Simulation summary

According to PBEsol, InBP2 (R-3m, No. 166) has a formation energy per atom of 0.34 eV atom⁻¹.
At the PBE level, CuAgS (Pnma, No. 62) shows a formation energy per atom of -0.11 eV atom⁻¹.
At the r2SCAN level, SbAsF6 (Pm, No. 6) shows a formation energy per atom of -2.37 eV atom⁻¹.
At the PBE level, ScGa2 (P6/mmm) shows a formation energy per atom of -0.55 eV atom⁻¹.
In the lab, Pd3Hf (P63/mmc) shows a formation enthalpy of -354 kJ/mol, or -0.917 eV per atom. At the PBE level, Pd3Hf (Pm-3m, No. 221) shows a formation energy per atom of -0.85 eV atom⁻¹.
At the r2SCAN+rVV10 level, K4Li2Cd2S5 (I-4m2) shows a formation energy per atom of -1.21 eV atom⁻¹.
As measured, K2C2O4·H2O (C2/c) has a formation enthalpy of -1646 kJ/mol for K2C2H2O5 (powder, 298.15 K, solution calorimetry). According to r2SCAN+rVV10, K2C2O4·H2O (C2/c, No. 15) has a formation energy per atom of -1.55 eV atom⁻¹.
At the HSE06 level, ScGa2N3 (Cmc21) shows a formation energy per atom of -0.93 eV atom⁻¹.
At the r2SCAN level, NiHoGe (Pnma, No. 62) shows a formation energy per atom of -0.85 eV atom⁻¹.
According to r2SCAN+U, VAlBe2O6 (P-1, No. 2) has a formation energy per atom of -2.80 eV atom⁻¹.
At the r2SCAN+rVV10 level, PdCs2I2Br4 (I4/mmm, No. 139) shows a formation energy per atom of -1.12 eV atom⁻¹.
At the r2SCAN level, Cs2BaP2O7 (C2) shows a formation energy per atom of -2.70 eV atom⁻¹.
According to r2SCAN+D4, wurtsalt ZrZnN2 (P3m1, No. 156) has a formation energy per atom of -1.18 eV atom⁻¹.
At the r2SCAN level, SrLiBr3 (Cmcm, No. 63) shows a formation energy per atom of -2.14 eV atom⁻¹.
According to PET-OMAD-S (machine-learned potential), W2TaTiN4 (P3m1, No. 156) has a formation energy per atom of -0.70 eV atom⁻¹.
At the r2SCAN level, Tl2Se3 (C2/c, No. 15) shows a formation energy per atom of -0.26 eV atom⁻¹.